r2SCAN with HSE06 band edges run on ordered Cd0.5Zn0.5O (space group Pna21, orthorhombic), iron on the zinc site (FeZn), in the growth that favours it most (remark: further charges may be stable; Its formation energy is below zero at every Fermi level, so either the crystal takes up this defect in bulk, or a competing phase that would limit it isn't listed) finished: defect formation energy of the +1 charge state for E_F at the valence band edge = -2.17 eV
r2SCAN run on O25P6Sr10 (space group P3, trigonal) finished: net magnetization = 0.00 Bohr magnetons per atom
MACE-MPA-0 (machine-learned potential) run on STe2Zn3 (space group C222, orthorhombic) finished: wavenumber of the lowest-lying optical phonon at the Brillouin zone centre (negative if imaginary) = 47.76 1/cm
LDA run on BaO6SrZr2 (space group Pmm2, orthorhombic), on the lattice of BaSrTi2O6 finished: calculated electronic band gap = 3.44 eV
mBJ run on lithium zinc phosphide (LiZnP) (space group P4/nmm, tetragonal) finished: reciprocal of the direction-averaged inverse hole effective mass = 0.407 m_0
HSE06+SOC run on orthorhombic potassium thioantimonate, p-type transport finished: thermopower at 300 K for a doping level of 1e+18 cm⁻³ = 609 uV/K, thermopower at 300 K for a doping level of 1e+19 cm⁻³ = 413 uV/K, thermopower at 300 K for a doping level of 1e+20 cm⁻³ = 233 uV/K, thermopower at 300 K for a doping level of 1e+21 cm⁻³ = 96 uV/K
r2SCAN run on zinc-blende indium(III) nitride finished: K_0 = 140 GPa; vs expt.: InN (wurtzite, P63mc): bulk modulus = 140 GPa (X-ray)
G0W0@r2SCAN run on Ga4Se7Sn (space group Pc, monoclinic), on the r2SCAN+rVV10 structure finished: calculated smallest direct gap = 3.09 eV; vs expt.: band gap = 2.55 eV (monoclinic, single crystal)
r2SCAN run on LaIn (space group P4/mmm) finished: Im ε_inter at ħω = 0.5 eV = 59, Im ε_inter at ħω = 0.75 eV = 42, Im ε_inter at ħω = 1 eV = 28, Im ε_inter at ħω = 1.25 eV = 21, Im ε_inter at ħω = 1.5 eV = 19, Im ε_inter at ħω = 2 eV = 23
HSE06 run on Ge2I6V (space group C2/m, monoclinic) finished: calculated smallest direct gap = 2.56 eV, calculated E_gap with SO coupling = 2.50 eV
PBEsol run on CoSn2 (space group I4/mcm) finished: ΔE_f = -0.14 eV per atom
HSE06 run on GdFeO3 (space group Pnma) finished: calculated electronic band gap = 3.65 eV; vs expt.: band gap = 2.21 eV (powder, UV-vis absorption)
r2SCAN run on rubidium metaphosphate (RbPO3) (space group Pnma, orthorhombic) finished: density-of-states mass of conduction electrons = 0.51 m_0, conduction band effective density of states N_c at 300 K = 9.2e+18 per cm³, energy separation to the next conduction band = 0.91 eV, hole eff. mass = 7.0 m_0, m_dh* = 13 m_0, VB effective density of states at 300 K = 1.2e+21 per cm³
PBEsol run on ordered Mg0.25Cd0.75Te (space group Pmm2, orthorhombic) finished: V/N = 34.0 Å3/atom
r2SCAN with independent particles and HSE06's gap, at 589 nm run on barium dititanate (BaTi2O5) (space group Pnma, orthorhombic), gap: HSE06, wavelength: 589, thickness: 500 finished: refractive index at 589 nm (for photon energies below the direct gap) = 2.092, birefringence Δn at 589 nm for a photon energy below the direct gap = 0.107
r2SCAN with HSE06 band edges run on N3Sr2Ta (space group C2/c, monoclinic), titanium on the tantalum site (TiTa) finished: unpaired electron count at charge +3 = 0.00, unpaired electron count at charge +2 = 1, unpaired electron count at charge +1 = 0.00, unpaired electron count at charge 0 = 1, unpaired electron count at charge -1 = 0.00
r2SCAN run on Ba6O18Sc2W3 (space group R-3m, rhombohedral) finished: CBM effective mass = 2.00 m_0
r2SCAN run on Ga3Ni4Zn (space group P4/mmm, tetragonal) finished: worst-axis resistivity scaling figure of merit ρ_0 × λ = 7.58 ×10⁻¹⁶ Ω m²
r2SCAN with HSE06's shift run on a-Zr0.81Al0.19Ox (remark: a learned potential made the glass) finished: calculated Tauc optical gap = 5.250 eV, refractive index at a wavelength of 633 nm = 2.105
r2SCAN run on Al(SO4)(OH) (space group C2/c) finished: ω_LO,max = 3755 1/cm
r2SCAN run on Li8Zn2Ge3 (space group R-3c) finished: ħω_p (intraband, unscreened) = 2.64 eV, smallest principal value of unscreened ħω_p = 1.40 eV, ħω of the lowest plasmon = 0.89 eV, width Δ(ħω) of the transparency band above the plasmon = 0.00 eV, absorptance averaged over the solar spectrum in the opaque limit = 57 %, luminous transmittance T_lum for a 10 nm thin film = 21 %
HSE06 run on wurtzite AlN (space group P63mc), Be on Al's site next to a vacancy of Al (remark: Be_Al–v_Al can rearrange into a lower defect) finished: acceptor ionization energy (-/0) = 1.53 eV, E_CBM - E(-/0) = 4.06 eV, E(2-/-) - E_VBM = 2.28 eV, E_CBM - E(2-/-) = 3.32 eV, E(3-/2-) - E_VBM = 2.85 eV, E_CBM - E(3-/2-) = 2.75 eV
HSE06 run on ZnSi(As1−xPx)2 (x = 0.375) (space group I-42d, tetragonal), random substitutional alloy finished: calculated E_gap with SO coupling = 1.72 eV, calculated bowing parameter b of the energy gap = 0.36 eV
r2SCAN run on Cd3Sc (space group P63/mmc, hexagonal) finished: electron–phonon coupling constant λ = 0.30, percentage of the electron-phonon coupling constant λ from the three lowest branches = 19 %, superconducting T_c = 0.00 K, T_c^aniso = 0.00 K, γ (with electron-phonon mass enhancement) = 6.6 mJ/(K² mol of formula units), electronic density of states N(E_F) for both spin directions = 0.54 per eV per atom
r2SCAN run on AgBaPtSr (space group F-43m, cubic) finished: ħω_p (intraband, unscreened) = 4.28 eV, ħω of the lowest plasmon = 1.20 eV, width Δ(ħω) of the transparency band above the plasmon = 0.00 eV, absorptance averaged over the solar spectrum in the opaque limit = 51 %, luminous transmittance T_lum for a 10 nm thin film = 29 %, interband ε_2 averaged over 800–2500 nm = 4.6
rev-vdW-DF2 run on N2O2Te3 (space group C2/c, monoclinic) finished: V/N = 17.6 Å3/atom
r2SCAN+rVV10 run on hexagonal MoSe2(0001) covered by cubic LaTe(100) finished: shortest film–substrate distance = 3.05 Å, interfacial dipole shift = -1.51 eV
r2SCAN+SOC run on C7H5FeNO5 (space group P21/c, monoclinic) finished: magnetocrystalline anisotropy coefficient = 0.33 MJ/m³, magnetic anisotropy energy (MAE) = 0.37 meV per magnetic atom, μ₀H_a = 3.2 T, κ (magnetic hardness) = 2.50, BH_max limit = 13 kJ/m³, spin magnetization = 0.26 T
r2SCAN run on Cu3La2Sn (space group Fmmm, orthorhombic) finished: electric field gradient V_zz at Sn = -2.65 ×10²¹ V/m², asymmetry parameter of the electric field gradient at Sn = 0.22
HISS run on AuNi2Si (space group P4/mmm, tetragonal) finished: calculated electronic band gap = 0.00 eV
r2SCAN run on GeHoSn (space group Cmcm, orthorhombic) finished: V/N = 23.3 Å3/atom
r2SCAN+U run on Ba2CoO6U (space group Fm-3m, cubic), (110) surface, half a plane of O termination above Ba2CoUO2, from the bulk band edges finished: valence band maximum below the vacuum level = 5.55 eV